Computed values

formula	space group	system	theory	remark	result	measured
chlorargyrite (silver chloride)	-	-	revTPSS	-	formation energy -0.33 eV per atom	formation enthalpy = -127.07 kJ/mol (cerargyrite, 298 K)
La2ScPt3Ga4	P-4m2	-	DFT (r2SCAN)	-	ρλ product along the least favorable axis 52.3 ×10⁻¹⁶ Ω m²	-
PbZrO₃ (001)/AgAlO₂ (101̄0) heterojunction	-	-	r²SCAN+rVV10 with HSE06 band edges	-	valence band step from the substrate to the film 0.74 eV; conduction band step from the substrate to the film 1.40 eV	-
rock salt calcium telluride	-	-	r²SCAN+rVV10	-	bandgap pressure coefficient αP -67.8 meV/GPa; computed band gap volume deformation potential 2.82 eV; computed direct-gap volume deformation potential aV 1.42 eV; bulk modulus (K) 41.6 GPa	bulk modulus = 41.8 GPa (high-pressure X-ray diffraction)
LaNi2As2	I4/mmm	-	DFT (r2SCAN)	without LO-TO splitting	highest optical phonon frequency at Γ 237 cm⁻¹	-
monoclinic CrNb₂O₆	C2/c	-	r²SCAN+U	-	chromium electric field gradient (Vzz) 4.50 ×10²¹ V/m²; asymmetry parameter η of the Cr EFG tensor 0.26; Cr NQCC (absolute value) 16.3 MHz; highest zero-field quadrupole resonance frequency of the Cr nuclei 8.25 MHz; niobium electric field gradient (Vzz) 4.40 ×10²¹ V/m²; asymmetry parameter η of the Nb EFG tensor 0.68	-
hexagonal Rb₃Nb₂Br₉	P6₃/mmc	(0001) slab, Rb-terminated, with 3 Br beneath	r²SCAN+rVV10	-	surface energy γ 0.19 J m-2	-
C2/m Al2O3(100) on P63/mmc K3As(10-11)	-	-	r²SCAN+rVV10	-	interface separation energy 0.433 J m-2; shortest interatomic distance across the interface 2.69 angstrom; interface dipole 1.47 eV	-
HfZr2S6	R-3	-	HSE06+D3	without LO-TO splitting	highest optical phonon frequency at Γ 335 cm⁻¹	-
tetragonal GaSnS₂	I4/mcm	-	DFT (r2SCAN)	-	L* value 62; CIE 1976 a* coordinate 0.00; CIE b* 10; CIELAB chroma 10	-
trigonal GdCu₃(OH)₆Cl₃	P3̄m1	-	DFT (r2SCAN)	-	B/G ratio 2.31; vl 4.98 km/s; transverse speed of sound 2.61 km/s; mean sound speed 2.92 km/s; θD 381 K; amorphous limit of the lattice thermal conductivity 1.1 W/mK	-
triclinic Lu₂Cu(SO₄)₂(TeO₃)₂	P1̄	-	r²SCAN+U	-	absolute local spin moment on Cu including SOC 0.73 μB	-
HfZrCTe	P-3m1	-	DFT (r2SCAN)	-	volume per atom 17.9 Å³ per atom	-
K2IrBr2F4	C2/m	-	DFT (r2SCAN)	-	DOS effective mass md* of the conduction band 14 m0; CB effective density of states at 300 K 1.4e+21 per cm³; energy separation to the next conduction band of the same spin 1.94 eV; energy distance to the bottom of the conduction band of opposite spin 1.59 eV; effective hole mass 3.5 m0; hole DOS effective mass 2.5 m0	-
hexagonal BaZn₃In₂O₇	P6₃mc	-	DFT (r2SCAN)	-	distance to the convex hull 28 meV atom⁻¹; cohesive energy per atom 4.29 eV per atom; ρ_calc 6.20 g/cm³	-
Hf₂GeC MAX phase	-	(0001) slab	RPA, on RPBE's structures	-	E_ads^RPA(CO) -2.48 eV	-